Simulation summary

Formula & Symmetry & System & Theory & Remark & Result & lab value \\
\hline
LaMgCuP₂ & P3m1, #156 & - & r²SCAN & - & static dielectric constant ε_0 20 & - \\
Ca₂AuP & Fm-3m, #225 & - & vdW-DF3-opt2 & - & formation energy -1.0 eV per atom & - \\
ScGa₆Al & P4/mmm, #123 & - & r²SCAN & - & scandium electric field gradient (V_zz) 0.06 ×10²¹ V/m²; Sc quadrupolar asymmetry parameter η_Q 0.00; Sc NQCC (absolute value) 0.336 MHz; highest Sc NQR frequency 0.072 MHz; aluminum electric field gradient (V_zz) -1.27 ×10²¹ V/m²; Al quadrupolar asymmetry parameter η_Q 0.00 & - \\
Ca2In3 & Fdd2 & - & r²SCAN & - & partial DOS of Ca 3d states at E_F per eV and Ca atom 0.34; partial DOS of In 5s states at E_F per eV and In atom 0.035; partial DOS of In 5p states at E_F per eV and In atom 0.36 & - \\
LiBaIr & P-6m2, #187 & - & r²SCAN & - & average volume per atom 24 A^3/atom & - \\
La2Co9Al & Cmmm & - & r²SCAN & - & partial DOS of La 5d states at E_F per eV and La atom 0.52; partial DOS of La 4f states at E_F per eV and La atom 0.076; partial DOS of Co 3d states at E_F per eV and Co atom 0.73; partial DOS of Al 3p states at E_F per eV and Al atom 0.40 & - \\
VCoAl₂ & P4/mmm, #123 & - & r²SCAN & - & formation energy -0.4 eV per atom & - \\
Al (110) contact to single-layer SnS₂ & - & - & r²SCAN+rVV10 & the sheet didn't stay whole & rigid work of separation 7.406 J/m2; monolayer–substrate separation 1.168 Å; WF of the contact 4.143 eV; VL shift on addition of the two-dimensional layer 2.080 eV & - \\
C₆H₈N₂O₂ & P2₁/c, #14 & external pressure of 0.5 GPa & r²SCAN+D3(BJ)-ATM & - & average volume per atom 8 A^3/atom & C6H8N2O2 (P21/c) at ambient pressure: volume 9.31 Å³/atom (293 K, diffraction) \\
C₁₂H₁₀Br₂N₂ & P2₁/c, #14 & - & r²SCAN+rVV10 & - & nitrogen electric field gradient (V_zz) -9.63 ×10²¹ V/m²; N quadrupolar asymmetry parameter η_Q 0.25; N NQCC (absolute value) 4.76 MHz; highest N NQR frequency 3.87 MHz; bromine electric field gradient (V_zz) 70.8 ×10²¹ V/m²; Br quadrupolar asymmetry parameter η_Q 0.06 & - \\
Sc₄ZnAl₃ & R-3m, #166 & - & r²SCAN & - & phonon energy at which the cumulative resistivity at 77 K reaches 50% of its total 15 meV & - \\
BaPdH₆ & R-3m, #166 & - & GGA-PBEsol & - & formation energy -0.3 eV per atom & - \\